DFT results

As measured, CdP2 (P43212) has a heat capacity of 68.19 J/(mol K) (300 K). CdP$_2$ (space group I4$_1$22) was studied in DFT (r2SCAN), where its lowest optical phonon at the zone centre (negative if imaginary) equals 65.79 cm⁻¹, its mean linear thermal expansion coefficient at 300 K equals 7.927 10⁻⁶/K, its mean Grüneisen parameter at 300 K equals 0.765, its heat capacity at constant pressure at 300 K equals 66.27 J/(mol K) and its entropy at 298.15 K equals 90.12 J/(mol K).
Cu$_6$Ga$_2$N (space group Fm-3m) was studied in PET-OMAD-S (machine-learned potential), where its lowest optical phonon at the zone centre (negative if imaginary) equals 69.93 cm⁻¹, its mean linear thermal expansion coefficient at 300 K equals 21.86 10⁻⁶/K, its mean Grüneisen parameter at 300 K equals 2.712, its heat capacity at constant pressure at 300 K equals 220.05 J/(mol K) and its entropy at 298.15 K equals 337.50 J/(mol K).
MoAs2 (space group C2/m) was studied in PET-OMAD-S (machine-learned potential), where its lowest optical phonon at the zone centre (negative if imaginary) equals 138.6 cm⁻¹, its mean linear thermal expansion coefficient at 300 K equals 9.420 10⁻⁶/K, its mean Grüneisen parameter at 300 K equals 1.727, its heat capacity at constant pressure at 300 K equals 70.53 J/(mol K) and its entropy at 298.15 K equals 88.05 J/(mol K).
Rh$_2$Ir (space group Immm) was studied in DFT (PBEsol), where its lowest optical phonon at the zone centre (negative if imaginary) equals 145.2 cm⁻¹, its mean linear thermal expansion coefficient at 300 K equals 6.934 10⁻⁶/K, its mean Grüneisen parameter at 300 K equals 2.324, its heat capacity at constant pressure at 300 K equals 73.89 J/(mol K) and its entropy at 298.15 K equals 95.79 J/(mol K).
Within PET-OMAD-S (machine-learned potential), InGa2Al2As5 (space group Imm2) is found to have a lowest optical phonon at the zone centre (negative if imaginary) of 47.69 cm⁻¹, a mean linear thermal expansion coefficient at 300 K of 4.543 10⁻⁶/K, a mean Grüneisen parameter at 300 K of 0.529, a heat capacity at constant pressure at 300 K of 230.2 J/(mol K) and an entropy at 298.15 K of 332.6 J/(mol K).
Sc$_3$Te (space group Cmcm) was studied in DFT (r2SCAN), where its lowest optical phonon at the zone centre (negative if imaginary) equals 81.97 cm⁻¹, its mean linear thermal expansion coefficient at 300 K equals 12.25 10⁻⁶/K, its mean Grüneisen parameter at 300 K equals 1.488, its heat capacity at constant pressure at 300 K equals 99.00 J/(mol K) and its entropy at 298.15 K equals 137.76 J/(mol K).
Experimentally, MgS (Fm-3m) has a heat capacity of 45.6 J/(mol K) (298.15 K, evaluated compilation). Experimentally, MgS (cubic, Fm-3m) has a linear thermal expansion coefficient of 14.6 10⁻⁶/K. MgS (space group P6$_3$mc) (initially P63mc) was studied in DFT (r2SCAN), where its lowest optical phonon at the zone centre (negative if imaginary) equals 47.52 cm⁻¹, its mean linear thermal expansion coefficient at 300 K equals 5.016 10⁻⁶/K, its thermal expansion coefficient across the c axis at 300 K equals 4.903 10⁻⁶/K, its thermal expansion coefficient along the c axis at 300 K equals 5.241 10⁻⁶/K, its mean Grüneisen parameter at 300 K equals 0.572 and its heat capacity at constant pressure at 300 K equals 43.70 J/(mol K).
InAlBSb3 (space group Pmn21) was studied in PET-OMAD-S (machine-learned potential), where its lowest optical phonon at the zone centre (negative if imaginary) equals 36.49 cm⁻¹, its mean linear thermal expansion coefficient at 300 K equals 4.454 10⁻⁶/K, its mean Grüneisen parameter at 300 K equals 0.528, its heat capacity at constant pressure at 300 K equals 134.70 J/(mol K) and its entropy at 298.15 K equals 206.70 J/(mol K).
Within PET-OMAD-S (machine-learned potential), ordered Sr$_{0.5}$Ca$_{0.5}$Te (space group R-3m) is found to have a lowest optical phonon at the zone centre (negative if imaginary) of 87.03 cm⁻¹, a mean linear thermal expansion coefficient at 300 K of 10.75 10⁻⁶/K, a thermal expansion coefficient across the c axis at 300 K of 8.962 10⁻⁶/K, a thermal expansion coefficient along the c axis at 300 K of 14.33 10⁻⁶/K, a mean Grüneisen parameter at 300 K of 0.998 and a heat capacity at constant pressure at 300 K of 49.08 J/(mol K).
Within DFT (r2SCAN), ordered CaS$_{0.5}$Te$_{0.5}$ (space group R-3m) is found to have a lowest optical phonon at the zone centre (negative if imaginary) of 127.3 cm⁻¹, a mean linear thermal expansion coefficient at 300 K of 14.60 10⁻⁶/K, a thermal expansion coefficient across the c axis at 300 K of 15.47 10⁻⁶/K, a thermal expansion coefficient along the c axis at 300 K of 12.86 10⁻⁶/K, a mean Grüneisen parameter at 300 K of 1.502 and a heat capacity at constant pressure at 300 K of 48.26 J/(mol K).
Within DFT (r2SCAN), ZrAuAl (space group F-43m) is found to have a lowest optical phonon at the zone centre (negative if imaginary) of 193.3 cm⁻¹, a mean linear thermal expansion coefficient at 300 K of 7.402 10⁻⁶/K, a mean Grüneisen parameter at 300 K of 1.533, a heat capacity at constant pressure at 300 K of 70.23 J/(mol K) and an entropy at 298.15 K of 94.62 J/(mol K).
MgRh$_2$Al (space group P4/mmm) was studied in DFT (r2SCAN), where its lowest optical phonon at the zone centre (negative if imaginary) equals 139.0 cm⁻¹, its mean linear thermal expansion coefficient at 300 K equals 9.178 10⁻⁶/K, its thermal expansion coefficient across the c axis at 300 K equals 9.204 10⁻⁶/K, its thermal expansion coefficient along the c axis at 300 K equals 9.126 10⁻⁶/K, its mean Grüneisen parameter at 300 K equals 1.767 and its heat capacity at constant pressure at 300 K equals 91.28 J/(mol K).